Computed values

| Crystal | Space group | Case | lab value | Functional | V/N [A^3/atom] |
|---|---|---|---|---|---|
| trigonal TlPbNpBr6 | P-31c, No. 163 | - | - | r2SCAN+U | 39.9 |
| orthorhombic Ru4Co2PdNi | Amm2, No. 38 | - | - | r²SCAN | 12.8 |
| tetragonal MgHg4STe4 | I-4m2, No. 119 | biaxial ε∥ = -1.5%, (001) plane | - | GGA-PBEsol | 32.0 |
| rhombohedral HfWCSi | R3m, No. 160 | - | - | r²SCAN | 14.2 |
| rhombohedral NiMn15O32 | R-3m, No. 166 | - | - | r2SCAN+U | 10.9 |
| Ra4SrBr10 | I4/m | - | - | r2SCAN+rVV10 | 38.8 |
| orthorhombic Na5IO4Cl2 | Amm2, No. 38 | - | - | r²SCAN | 19.3 |
| triclinic Cd4Hg4TeS7 | P1, No. 1 | - | - | PET-OMat-S (machine-learned potential) | 27.7 |
| monoclinic Hf4S | P2/c, No. 13 | - | - | r²SCAN | 21.0 |
| Ga4NAs2P | R3m | at 7.5 GPa | - | PET-OMAD-S (machine-learned potential) | 17.6 |
| orthorhombic Lu2FeC4 | Ibam, No. 72 | - | - | r²SCAN | 12.0 |
| orthorhombic Cs2Mn2Cl7 | Cmmm, No. 65 | - | - | r2SCAN+U+rVV10 | 30.1 |
| tetragonal La2MgRuC | P4/mmm, No. 123 | - | - | r²SCAN | 23.1 |
| cubic tungsten trioxide | - | pressure: 10 GPa | WO3 (P21/c) at ambient pressure: volume 13.24 Å³/atom (diffraction) | r²SCAN | 13.3 |
| monoclinic Y3Cu2Si4 | C2/m, No. 12 | - | - | r²SCAN | 18.7 |
| tetragonal CSi4 | I4_1/amd, No. 141 | - | - | r²SCAN | 15.8 |
| monoclinic Y2C3Sb | C2/m, No. 12 | spin polarization neglected | - | r2SCAN+rVV10 | 18.1 |
| orthorhombic CdAlSbSe | Pmn2_1, No. 31 | - | - | r²SCAN | 28.9 |
| trigonal TiWSeTe3 | P3m1, No. 156 | - | - | r2SCAN+rVV10 | 25.3 |
| monoclinic ordered Ge2Se2.5S0.5 | C2/m, No. 12 | - | - | GGA-PBEsol | 21.7 |
| TiNb3CN3 | P3m1 | -0.8% biaxial strain in the (0001) plane | - | GGA-PBEsol | 10.4 |
| hexagonal NbS (niobium monosulfide) | P-6m2, No. 187 | biaxial ε∥ = +2.25%, (0001) plane | unstrained NbS (P-6m2): volume 15.55 Å³/atom (diffraction) | HSE | 15.7 |
| trigonal RbAgNpCl6 | P-31c, No. 163 | - | - | r2SCAN+rVV10 | 32.6 |
| tetragonal Tl2CdSnTe4 | I-42m, No. 121 | - | volume 32.02 Å³/atom (175 K, diffraction) | r²SCAN | 34.0 |
| monoclinic MnRhTiSe4 | Cm, No. 8 | - | - | r²SCAN | 19.8 |
| hexagonal HfCl2 (hafnium dichloride) | P6_3/mmc, No. 194 | - | - | r2SCAN+D4 | 21.2 |
| orthorhombic PdPtAuTe4 | Imma, No. 74 | - | - | r2SCAN+rVV10 | 26.2 |
| orthorhombic Ca2TiSe4 | Pbam, No. 55 | - | - | r²SCAN | 24.7 |
| triclinic Cd3(AsO4)2 (cadmium arsenate) | P-1, No. 2 | - | Cd3(AsO4)2 (P21/c): volume 13.91 Å³/atom (diffraction) | r²SCAN | 13.4 |
| orthorhombic Mg2Ag3Zn | Cmmm, No. 65 | - | - | r²SCAN | 17.1 |
| rhombohedral BaSrPtGa | R3m, No. 160 | - | - | MACE-MPA-0 (machine-learned potential) | 36.5 |
| triclinic AgCoF4 | P-1, No. 2 | - | - | r2SCAN+U | 13.6 |